DFT results

trigonal PbTiTeO6 [P-31c] / r²SCAN / Pb 6s orbital occupancy per atom: 1.9 / band center ε_6s − E_VBM of occupied Pb states: -5.38 eV / Pb 6p orbital occupancy per atom: 0.8 / band center ε_6p − E_VBM of occupied Pb states: -3.72 eV / Ti 3d orbital occupancy per atom: 1.9 / band center ε_3d − E_VBM of occupied Ti states: -3.75 eV
Cu3NbSe2S2 [Cmm2], Ti on Nb's site, in the growth that favours it most / r2SCAN with HSE06 band edges / E_form (EF at midgap): -0.28 eV
RhPd [R-3m] / r²SCAN / bulk modulus B0: 226 GPa; vs measured: Rh0.5Pd0.5 (fcc solid solution, Fm-3m): bulk modulus = 223 GPa (300 K, synchrotron XRD in diamond anvil cell)
HoZn3 [Pnma] / r²SCAN / total e–ph coupling constant: 0.42 / Σλ_ν/λ for the three lowest phonon branches (ν = 1–3): 16 % / superconducting transition temperature neglecting 4f magnetic moments: 0.29 K / Tc (anisotropic gap, no 4f moments): 0.30 K / critical temperature Tc from McMillan's formula with 4f magnetism ignored: 0.33 K / Tc (Allen-Dynes, no 4f moments): 0.34 K
orthorhombic ScTeI [Pmmn] / r2SCAN+rVV10 / hole mass along the a-axis: 0.20 mₑ / b-axis hole effective mass: 0.44 mₑ / hole effective mass along the c axis: 9.8 mₑ
triclinic Mg4ZrN4 [P-1], C replacing N (C_N), Wyckoff 2i, x = 0.5, y = 0.8, z = 0.9, growth conditions giving the defect its lowest formation energy / r2SCAN with HSE06 band edges / E_form (EF at midgap): 1.93 eV
NiGaV3Se8 [R3m], at 600 K / r²SCAN / median heat-carrier MFP: 24 nm / thermal-conductivity-weighted median phonon group velocity: 2.3 km s⁻¹ / median lifetime of heat-carrying phonons: 8.9 ps
tetragonal V3CoRu2 [P4/mmm] / r²SCAN / bulk resistivity times mean free path along the axis where the product is largest: 21.5 ×10⁻¹⁶ Ω m² / spin polarization of the current: 0.0 %
Nb2O5(001) deposited on SrH2(001) / r2SCAN+rVV10 / ideal work of separation: 1.01 J/m^2 / minimum interfacial distance: 1.84 Å / interfacial dipole: 1.91 eV
tetragonal SrPuGe [P4/nmm] / r²SCAN / density of states at the Fermi level with spin-orbit coupling: 1.06 per eV per atom
hexagonal VSi2N4 [P63/mmc], double counting: following, bands: r2scan, kelvin: 600 / r2SCAN+DMFT at 600 K / magnetic-ion character at the poorer band edge in DMFT, set to 0 if gapless or if a wide band determines the gap: 0.00 %
zincblende InN / r²SCAN / a: 4.999 Å / calculated density: 6.849 g cm⁻³ / mean NN distance: 2.165 Å / shortest In nearest-neighbour distance: 2.165 Å / distance from In to its farthest first-shell neighbor: 2.165 Å; vs measured: a = 4.98 Å (cubic, 300 K), density = 6.97 g/cm³ (cubic, X-ray)
tetragonal Pt2NiSn [P4/mmm] / r²SCAN / calculated density: 15.50 g cm⁻³ / mean NN distance: 2.776 Å / a: 3.945 Å / c-axis lattice parameter: 3.906 Å / average Sn-site bond length (12 nearest neighbors): 2.780 Å
orthorhombic SiSe [Pmna], (010) slab / r2SCAN+rVV10 / surface formation energy: 0.1 J/m^2
orthorhombic CaMgAl [Imma] / r²SCAN / unscreened Drude ħω_p: 5.26 eV / smallest principal Drude plasma energy ħω_p: 4.65 eV / lowest-energy plasmon: 11.52 eV / localised surface plasmon Q factor (−ε1/ε2) for 633 nm light: 0.81 / solar-weighted absorptance of an optically thick sample: 30 % / visible transmittance T_vis at a film thickness of 10 nm: 33 %
Ga2SeS [P2/m] / rVV10 / heat of formation: -0.6 eV/atom
TiAl(101) deposited on CuGaS2(103) / r2SCAN+rVV10 (remark: this method failed a lab check: work of separation) / ideal work of separation: 2.23 J/m^2
orthorhombic Zn2TiO4 [Imma], mobile holes (h⁺) / r2SCAN + SOC / thermoelectric power at 900 K and a carrier density of 1e+18 cm⁻³: 750 μV K⁻¹ / thermoelectric power at 900 K and a carrier density of 1e+19 cm⁻³: 552 μV K⁻¹ / thermoelectric power at 900 K and a carrier density of 1e+20 cm⁻³: 357 μV K⁻¹ / thermoelectric power at 900 K and a carrier density of 1e+21 cm⁻³: 185 μV K⁻¹
WSeTe on CdI2 / r2SCAN+rVV10 with HSE06 band edges / CBO (top layer relative to the bottom layer): 0.388 eV
NdS2(100)/BaSnO3(100) junction / r2SCAN+rVV10 with HSE06 band edges (remark: 4f levels left out) / VBO (film relative to the substrate): 2.97 eV / CBO (film relative to the substrate): 1.40 eV
tetragonal Li4IrO4 [I4/m] / Meep, on r2SCAN with the gap of HSE06 / extinction ratio of the wire grid at 365 nm: 1.7 dB / TM transmittance of the wire-grid polarizer at 365 nm: 91 %
tetragonal Cs2SbI5 [I4mm] / r2SCAN+rVV10 shifted to the HSE06 gap / absorption threshold for vertical transitions at α = 1 μm⁻¹: 2.90 eV / calculated absorption onset relative to the band gap: 0.27 eV / absorption threshold for vertical transitions at α = 10 μm⁻¹: 2.95 eV / direct-transition absorption coefficient α(589 nm): 0.00 per μm / ideal solar conversion efficiency of a 0.5 micron thick PV cell without phonon-assisted absorption: 5.2 %
orthorhombic Tb2TeS2 [Immm], (103) slab / r²SCAN / surface formation energy: 0.5 J/m^2
orthorhombic Ba3MgGeN4 [Pnna], 600 K / r²SCAN / third-order force as a percentage of the second-order force for classical thermal displacements: 24 / percentage contribution of four-phonon processes to the scattering of heat-carrying phonons: 10 / off-diagonal contribution to lattice thermal conductivity in percent: 31
orthorhombic Y2Si3 [Cmcm] / r²SCAN / bulk modulus B0: 94 GPa
tetragonal Ca5Pd2Sn [I4/mcm] / r²SCAN / distance between nearest palladium atoms: 2.75 Å / first-neighbor distance r(Ca–Pd): 3.03 Å / first-neighbor distance r(Ca–Sn): 3.35 Å
rhombohedral Lu2NO [R-3m] / HSE / lowest zone-centre optic mode frequency (negative when imaginary): 119.3 cm⁻¹
orthorhombic BeZn4SeTe4 [Imm2] / GGA-PBEsol / lowest zone-centre optic mode frequency (negative when imaginary): 44.05 cm⁻¹ / orientationally averaged electronic relative permittivity εr,∞: 8.456 / n_avg (long-wavelength limit, mean over directions): 2.908
monoclinic La3Ni7Cu2 [C2/m], (100) slab, film 4.1 angstroms in thickness / GGA-PBEsol / calculated E_gap: 0.0 eV
orthorhombic ZrNb5 [Cmmm], P = 7.5 GPa / GGA-PBEsol / lowest zone-centre optic mode frequency (negative when imaginary): 100.9 cm⁻¹
tetragonal K2LiSbO4 [I-4] / r²SCAN / n-type DOS effective mass: 0.54 mₑ / Nc at 300 K: 9.9e+18 cm^-3 / spacing of the two lowest CBs: 3.88 eV / mh*: 11 mₑ / m*_DOS,h: 23 mₑ / valence band effective density of states Nv at 300 K: 2.8e+21 cm^-3
tetragonal Yb2IrIn8 [P4/mmm] / r²SCAN / V/N: 23 A^3/atom